First-principles data

When In3Fe (P42/mnm) is calculated with PBEsol, the volume is 20.4 Å³/atom. When CsGdCdSe3 (Cmcm) is calculated with r2SCAN+rVV10, the volume is 31.4 Å³/atom. Experimentally, CsGdCdSe3 (Cmcm) has a volume of 31.48 Å³/atom (153 K, diffraction). We ran r2SCAN on Cd4MgSe2Te3 (R3m) and found that its volume is 32.3 Å³/atom. We ran r2SCAN on Zn2ScSr (P4/mmm) and found that its volume is 23.1 Å³/atom. When Sc6P2O (P21/c) is calculated with r2SCAN, the volume is 17.9 Å³/atom. We ran MACE-MPA-0+D3(BJ) (machine-learned potential) on Zn2SrO3 (Immm) and found that its volume is 12.5 Å³/atom. When Pd2Ca3 (Immm) is calculated with MS0, the volume is 26.1 Å³/atom. We ran HSE06 on AlV2 (Fmmm) and found that its volume is 13.7 Å³/atom. We ran PET-OMAD-S (machine-learned potential) on CZTS (Cu2ZnSnS4) (P-42m) and found that its volume is 19.4 Å³/atom. In experiments on Cu2ZnSnS4 (I-4), the volume is 20.02 Å³/atom (293 K, diffraction). We ran r2SCAN+D3(BJ) on WMoV2S8 (Pmm2) and found that its volume is 17.5 Å³/atom. We ran rVV10 on XeBr2 (I4/mmm) and found that its volume is 43.3 Å³/atom. We ran r2SCAN on La2Pt3Sb (Fmmm) and found that its volume is 24.3 Å³/atom. We ran PBEsol on Co6V5Sc2Sb7 (I-4m2) and found that its volume is 17.0 Å³/atom. We ran r2SCAN on Ba4SrZn5 (P4/mmm) and found that its volume is 33.0 Å³/atom. When AlCo4Fe5 (P4mm) is calculated with r2SCAN, the volume is 11.6 Å³/atom. We ran r2SCAN+U on CaFe4O7 (P-3) and found that its volume is 11.5 Å³/atom. When PdNiSi (P4/nmm) is calculated with rMS-RPBEl, the volume is 12.5 Å³/atom. When Ta2NiRh (P2/m) (2 + 2 superlattice) is calculated with HSE06, the volume is 14.9 Å³/atom. We ran r2SCAN on Fr3LiF4 (C2/m) and found that its volume is 23.9 Å³/atom. When Cu4Al (I4/m) is calculated with r2SCAN, the volume is 11.9 Å³/atom. We ran vdW-DF2 on trigonal selenium (P3121) (remark: doubtful: it relaxed to a cell whose proportions differ from the given one's by over 8%) and found that its volume is 30.7 Å³/atom. In experiments on Se (P3121), the volume is 27.26 Å³/atom (diffraction). We ran r2SCAN on FeCu3S4 (I-42m) and found that its volume is 17.6 Å³/atom. We ran SevenNet-0 (machine-learned potential) on MoV2Si (Ama2) and found that its volume is 13.7 Å³/atom. We ran r2SCAN+rVV10 on Rb2CsSb2Br9 (P-3m1) and found that its volume is 35.9 Å³/atom.